First-principles data

With DFT-LDA, we obtain for TiMo3Se2Te6 (P3m1) an average DOS within approximately ±0.4 eV of the Fermi level of 0.282 states/eV per atom.
Calculations on Sr3Pa2ZrN6 (C2/m, no. 12) with r2SCAN meta-GGA yield an unscreened plasma energy of the conduction electrons of 2.73 eV, a smallest principal value of unscreened ħω_p of 2.26 eV, a lowest plasmon energy ħω_pl of 1.68 eV, an optical transparency window width ΔE above the plasmon of 0.00 eV, a total solar absorptance of an opaque surface of 69 % and a T_lum (film thickness 10 nm) of 69 %.
Calculations on Ba2EuTaO6 (R-3, no. 148) with r2SCAN and HSE06 yield a low-frequency dielectric constant of 37.0. Measurements on Ba(Eu0.5Ta0.5)O3 (alloy) find a static permittivity of 37 (ceramic, microwave).
With r2SCAN meta-GGA, we obtain for Mg3CuZn2CdSi2 (Amm2, no. 38) an average DOS within approximately ±0.2 eV of the Fermi level of 0.291 states/eV per atom.
With r2SCAN meta-GGA, we obtain for Sc4TeSe2 (Cmcm) a Sc 3d electron count per atom (filled states) of 2.0, an occupied Sc 3d band centre relative to EF of -2.30 eV, a Te 5s electron count per atom (filled states) of 1.7, an occupied Te 5s band centre relative to EF of -12.94 eV, a Te 5p electron count per atom (filled states) of 4.6 and an occupied Te 5p band centre relative to EF of -4.65 eV.
Calculations on glassy Ti0.54Nb0.4Hf0.06O2.2 with r2SCAN with HSE06's shift (remark: a learned potential made the glass) yield a calculated Tauc-plot optical bandgap of 4.042 eV and a refractive index at 633 nm of 2.322.
Calculations on Cr4N (I4_1md, no. 109) with r2SCAN meta-GGA yield a Vzz(N) of -1.12 ×10²¹ V/m², an electric field gradient asymmetry η at the nitrogen nucleus of 0.16, a magnitude of the N quadrupole coupling constant of 0.551 MHz and a highest N NQR frequency of 0.436 MHz.
With DFT (PBEsol), we obtain for CaCoOS (Cmc2_1, no. 36) (sheared by +3% between the [010] and [100] axes) a highest Γ-point phonon frequency of the simulation cell of 602.7 cm-1, a maximum atom-resolved spin moment of 1.813 μB, an E(ε) − E(0) of 1.620 meV per atom and a tangential stress of 1.109 GPa. In the lab, unstrained CaCoOS (P63mc) shows an ordered moment of 2.72 μB (for Co, 8 K, neutron powder diffraction).